antimony trisulfide (Sb2S3) (Pnma); AMSET (on r²SCAN's bands); electron mobility in the photodiode: 24.0 cm² V⁻¹ s⁻¹; hole mobility in the photodiode: 30.2 cm² V⁻¹ s⁻¹
Sr2Mn2CmO7 (I4/mmm); r²SCAN+U; Mn atomic magnetic moment μ(Mn): 3.05 Bohr magnetons; Cm local moment mCm: -6.64 Bohr magnetons
PrAlSi2 (P-3m1); DFT (r2SCAN); average net Bader charge per Pr atom: 1.43 e; average net Bader charge per Al atom: 1.84 e; average net Bader charge per Si atom: -1.64 e
SrAg4As2 (P42/mnm); DFT (r2SCAN) (remark: metallic, and in good metals electrons carry most of the heat); ratio of bulk modulus to shear modulus: 2.46; longitudinal acoustic velocity: 3.86 km s⁻¹; shear-wave speed cs: 1.98 km s⁻¹; mean acoustic wave velocity: 2.22 km s⁻¹; θ_Debye: 241 K; lower limit of lattice thermal conductivity: 0.58 W m⁻¹ K⁻¹
CaCu4Al (Cmmm); DFT (r2SCAN); plasma frequency: 6.9 eV; root mean square electron velocity on the Fermi surface: 0.78 ×10⁶ m/s; N_↑(EF) + N_↓(EF): 0.46 per eV per atom; electron-phonon coupling strength: 0.34; λtr: 0.35; phonon energy at which the cumulative transport electron-phonon coupling reaches half its total: 16 meV
α-quartz-type gallium arsenate (P3121); r²SCAN+D3; rigidity modulus μ of the isotropic aggregate: 22.8 GPa; isotropic modulus of elasticity E: 57.4 GPa; Poisson coefficient ν in the isotropic approximation: 0.257; elastic stiffness constant C11: 56.5 GPa; elastic stiffness constant C12: 24.2 GPa; elastic stiffness constant C13: 25.3 GPa; vs experimental value: C11 = 59.3 GPa (by Brillouin spectroscopy, on a single crystal), C12 = 21.1 GPa (single crystal, Brillouin spectroscopy)
Zn2O5S (C2/m), (0 0 1)-oriented surface, O termination above S; DFT (r2SCAN); change in distance of the outermost O atoms from the slab midplane on relaxation: -0.05 Å
LiNaK2I4 (Imma); r²SCAN+rVV10; average QTAIM atomic volume of K: 22.1 Å^3; average QTAIM atomic volume of Na: 10.3 Å^3; average QTAIM atomic volume of Li: 4.7 Å^3; average QTAIM atomic volume of I: 57.3 Å^3